When Y2O3 (Ia-3) is measured, the volume is 14.87 Å³/atom (diffraction). According to r2SCAN, cubic Y2O3 in Ia-3 has a volume of 14.9 Å³ per atom.
At the r2SCAN level, Pr3Si2 in P4/mbm shows a net moment without 4f moments of 0.75 μB per formula unit, a magnetisation without 4f moments of 0.064 T and a spin polarisation at Fermi level percent without 4f moments of 32.
According to r2SCAN, Zr2Fe2Ge2C in C2/m has a field gradient Vzz (Ge) of 7.60 ×10²¹ V/m², a field gradient's asymmetry (Ge) of 0.12, a quadrupole coupling size (Ge) of 36.0 MHz, a highest NQR line (Ge) of 6.00 MHz, a field gradient Vzz (C) of -1.41 ×10²¹ V/m² and a field gradient's asymmetry (C) of 0.37.
At the r²SCAN with HSE06 band edges level, the C(O) defect in delafossite CuGaO2 shows a transition level above valence band (-1/-2) of 1.82 eV and a transition level below conduction band (-1/-2) of 0.63 eV.
At the r²SCAN+rVV10 shifted to the HSE06 gap level, Cs2PbICl3 in I4mm shows a refractive index at long wavelengths of 1.85, an electronic permittivity of 3.41, a refractive index at 589 nm of 1.92, a birefringence at long wavelengths of 0.027, a birefringence at 589 nm of 0.019 and a Abbe number of 15.
According to r²SCAN+U, Ra2CePtO6 in Fm-3m has a volume of 15.4 Å³ per atom.
At the r2SCAN level, Ti4C3S in P63/mmc shows an interband ε2 (3 eV) of 18 and an interband ε2 (5 eV) of 11.
According to HSE06, a (010) slab of MgCd2Te3 in Cc (terminated by Cd2Te2 over MgCdTe2, from the bulk band edges) has a surface ionization energy of 6.02 eV.
According to r2SCAN, ScZnSi in P63/mmc has a mean Bader basin volume (Sc) of 11.5 Å³, a mean Bader basin volume (Zn) of 16.4 Å³ and a mean Bader basin volume (Si) of 22.9 Å³.
According to r2SCAN, BaScF5 in P4/mmm has a lowest optical phonon at the zone centre (negative if imaginary) of 98.28 cm⁻¹, a mean electronic relative permittivity of 2.748, a long-wavelength refractive index (mean over directions) of 1.658 and a birefringence (extraordinary less ordinary index) of -0.046.
According to r2SCAN, Cu3ZnW4O16 in P1 has an elastic constant (C11) of 202 GPa, an elastic constant (C12) of 115 GPa, an elastic constant (C13) of 101 GPa, an elastic constant (C22) of 292 GPa, an elastic constant (C23) of 115 GPa and an elastic constant (C33) of 190 GPa.
According to r2SCAN, YPt3Ga6 in P21/m has a states at Fermi level with spin-orbit coupling of 0.33 per eV per atom.
According to r2SCAN, phi-AgIn2 in I4/mcm (-3% biaxial strain in the (001) plane) (remark: without LO-TO splitting) has a top optical phonon of 162 cm⁻¹.
As measured, Cu2ZnSnS4 (I-4) has a formation enthalpy of -467.6 kJ/mol. According to LAK, wurtzstannite Cu2ZnSnS4 (remark: doubtful: it includes the strain energy of another functional's geometry) has an energy of formation of -0.66 eV per atom.
At the r2SCAN level, ErCoSn in Pnma shows a field gradient Vzz (Co) of 4.02 ×10²¹ V/m², a field gradient's asymmetry (Co) of 0.41, a quadrupole coupling size (Co) of 40.8 MHz, a highest NQR line (Co) of 8.59 MHz, a field gradient Vzz (Sn) of 5.78 ×10²¹ V/m² and a field gradient's asymmetry (Sn) of 0.52.
According to r2SCAN, CaLaPtGe2 in C2/m has an interband ε2 (0.5 eV) of 38, an interband ε2 (0.75 eV) of 25, an interband ε2 (1 eV) of 19, an interband ε2 (1.25 eV) of 16, an interband ε2 (1.5 eV) of 16 and an interband ε2 (2 eV) of 13.
At the r2SCAN level, Ag7Cu in Fm-3m shows an energy of formation of 0.05 eV per atom.
At the r2SCAN level, Na4MnPu3S8 in R-3m shows a states at the Fermi level of 0.50 per eV per atom.
At the r²SCAN+rVV10 level, Sc6Bi2Sb3Te in C2/m shows a mean Bader charge (Sc) of 1.57 e, a mean Bader charge (Bi) of -1.53 e, a mean Bader charge (Sb) of -1.66 e and a mean Bader charge (Te) of -1.37 e.
In experiments on Nb5Sb4 (I4/m), the superconducting temperature is 8.6 K. At the isotropic Eliashberg theory in r²SCAN level, Nb5Sb4 in I4/m shows a superconducting temperature by isotropic Eliashberg theory in r2SCAN of 0.1 K.
According to r²SCAN+U, double perovskite Ca2FeOsO6 in P21/c has a bulk modulus of 180 GPa.
At the HSEsol level, MnFeNi10 in C2/m shows a density of states within about 0.4 eV of the Fermi level of 0.255 states/eV per atom, a spin polarisation near the Fermi level of -12.52 % and a largest spin moment on one atom of 3.911 μB.
According to r2SCAN, LaGeS3 in P21/c has an energy above hull of 21 meV/atom, a cohesive energy of 4.79 eV/atom and a density of 4.24 g/cm³.
According to r2SCAN, Sr2Sc3InO8 in Cm (+0.75% equibiaxial strain in (100)) has a volume of 12.9 Å³ per atom.